First-principles data

According to a learned potential, at 300 K with vibrations, on a structure that the potential relaxed and DFT didn't, Ir$_{5}$Mg$_{2}$SiB$_{2}$ [#127] has a volume at 300 K with vibrations by a learned potential of 12.58 Å³ per atom. As measured, it has a volume of 12.56 Å³/atom (diffraction). At the DFT-LDA level, SnCd$_{3}$Sc$_{2}$O$_{8}$ [#8] shows a volume of 13 Å³/atom. According to r2SCAN+rVV10, MnYAsO [#129] has a strain at the best simple match to Fe(001) that keeps its symmetry of 2.4 %. At the r2SCAN+rVV10 level, TcSe₂O₆ [Imm2, #44] shows an exfoliation energy of 27.4 meV/Å². At the r2SCAN meta-GGA level, 2H-TaTe$_{2}$ shows a density of 8.29 g/cm³ and a cohesive energy of 4.55 eV/atom. In experiments on TaTe2 (C2/m), the density is 9.4 g/cm³. At the r2SCAN+rVV10 level, NbSe$_{2}$Br$_{2}$ [#12] shows a magnetic moment of 0.0 μB/atom. At the HSE06 hybrid DFT level, FeNaO$_{2}$ [#122] shows a calculated band gap of 4.6 eV. At the DFT (PBEsol) level, Mg$_{2}$La [#227] (on the lattice of LaAl2) shows an electron-phonon coupling constant λ of 0.658 and an electrons' mean free path at 300 K of 3.697 nm. At the r2SCAN+rVV10 level, ThPO$_{4}$I [#29] shows a density of 5.41 g/cm³, an energy above competing phases of 9 meV/atom and a cohesive energy of 6.15 eV/atom. According to r2SCAN meta-GGA, Cu$_{4}$KTe$_{4}$ [#166] has a density of 5.25 g/cm³, an energy above competing phases of 7 meV/atom, a cohesive energy of 3.14 eV/atom and a states at Fermi level of 0.43 per eV per atom. According to RPBE, MnAuCs$_{2}$Cl$_{6}$ [#164] (at 4 GPa) has a calculated band gap of 0.0 eV. According to PET-OMAD-S (machine-learned potential), rock-salt ScS (at 5 GPa) has a shear modulus (Hill average) of 64.82 GPa, a Young's modulus (Hill average) of 166.0 GPa, an elastic constant C11 of 323.2 GPa, an elastic constant C12 of 27.28 GPa, an elastic constant C44 of 34.50 GPa and a Poisson's ratio (Hill average) of 0.280.